Ir₂Ga₂Si (P3̄m1) by DFT-r2SCAN => energy above the convex hull 100 meV atom⁻¹, crystal binding energy relative to isolated atoms 5.41 eV atom⁻¹, density of states at the Fermi level 0.38 per eV per atom, unrenormalised electronic heat capacity coefficient 4.45 mJ/(mol K²), mass density 12.08 g/cm^3, formation energy with SOC -0.476 eV atom⁻¹
3R-cuprous chromite (CuCrO2) by r²SCAN+U, quasi-harmonic to first order, at constant pressure, with the electrons' part, if any => isobaric heat capacity Cp at 300 K from r2SCAN with a Hubbard U correction 74.8 J/(mol K); vs observed: heat capacity 76.52 J/(mol K) (powder, 298.15 K, DSC and drop calorimetry)
cobalt digermanide (CoGe2) (Fm3̄m) by DFT-r2SCAN => energy above the convex hull 62 meV atom⁻¹, crystal binding energy relative to isolated atoms 4.17 eV atom⁻¹, density of states at the Fermi level 0.42 per eV per atom, unrenormalised electronic heat capacity coefficient 2.94 mJ/(mol K²), mass density 7.72 g/cm^3; vs observed: CoGe2 (face-centered orthorhombic): density 7.5 g/cm³
Zr2TiC3 (P-3m1) by r²SCAN+DMFT at 600 K with a fixed double counting => magnetic-ion share of the DMFT DOS at the gap edge where that share is smaller (0 if gapless or if a wide band sets the gap) 0.00 %, electronic heat capacity coefficient by DMFT 1.890 mJ/(mol K²)
BaPb2(CO3)2F2 (R-3m) by r²SCAN+rVV10 => entropy of lattice vibrations at 50 K 47 J/(mol K), entropy of lattice vibrations at 100 K 124 J/(mol K), entropy of lattice vibrations at 200 K 247 J/(mol K), entropy of lattice vibrations at 298 K 334 J/(mol K), entropy of lattice vibrations at 600 K 516 J/(mol K), entropy of lattice vibrations at 1000 K 667 J/(mol K)
TiTaVO₆ (P4₂nm) by r²SCAN+U => Cv (T = 50 K) 20.7 J/(mol K), Cv (T = 100 K) 61.2 J/(mol K), Cv (T = 200 K) 131.4 J/(mol K), Cv (T = 298 K) 169.2 J/(mol K), Cv (T = 600 K) 207.0 J/(mol K), Cv (T = 1000 K) 217.8 J/(mol K)
BaSrAgGe₃ (Fmmm) by DFT-r2SCAN => energy above the convex hull 5 meV atom⁻¹, crystal binding energy relative to isolated atoms 3.66 eV atom⁻¹, density of states at the Fermi level 0.14 per eV per atom, unrenormalised electronic heat capacity coefficient 1.98 mJ/(mol K²), mass density 5.69 g/cm^3
FeScIrO₆ (P3̄1c) by r²SCAN+U => entropy of lattice vibrations at 50 K 7.2 J/(mol K), entropy of lattice vibrations at 100 K 33.3 J/(mol K), entropy of lattice vibrations at 200 K 98.1 J/(mol K), entropy of lattice vibrations at 298 K 158.4 J/(mol K), entropy of lattice vibrations at 600 K 292.5 J/(mol K), entropy of lattice vibrations at 1000 K 401.4 J/(mol K)